formula & symmetry & method & electronic density of states near the Fermi level (within about 0.4 eV) [states/eV per atom] & degree of spin polarisation around E$_{F}$ [%] & maximum spin magnetic moment on a single atom [Bohr magnetons] & measured \\
\hline
L12 Fe$_{3}$Pt & Pm-3m & DFT-LDA & 1.390 & -27.73 & 2.573 & ordered moment = 2.7 μB (for Fe) \\